First-principles data

Measurements on La2ZnTiO6 (P21/c) find a volume of 12.33 Å³/atom (diffraction). When rhombohedral lanthanum zinc titanate (R-3) is calculated with MS-B86bl, the mean atomic volume is 13 Å³ per atom.
When cubic zinc disulfide (Pa-3) is calculated with revTPSS, the mean atomic volume is 17 Å³ per atom.
When monoclinic CuCdAlS3 (Cm) is calculated with LDA, the mean atomic volume is 20 Å³ per atom.
We ran r²SCAN on orthorhombic dimanganese nitride (Pnnm) and found that its mean atomic volume is 10 Å³ per atom.
When orthorhombic ordered Cs0.75K0.25H (Cmmm) is calculated with r²SCAN, the mean atomic volume is 30 Å³ per atom.
When tetragonal Sr2Zn3In4Ga (P-4m2) is calculated with r²SCAN, the mean atomic volume is 24 Å³ per atom.
When tetragonal ZnHfO3 (I4/mcm) is calculated with HSE06, the mean atomic volume is 12 Å³ per atom.
When tetragonal SrRuGa (P4/nmm) is calculated with HISS, the mean atomic volume is 24 Å³ per atom.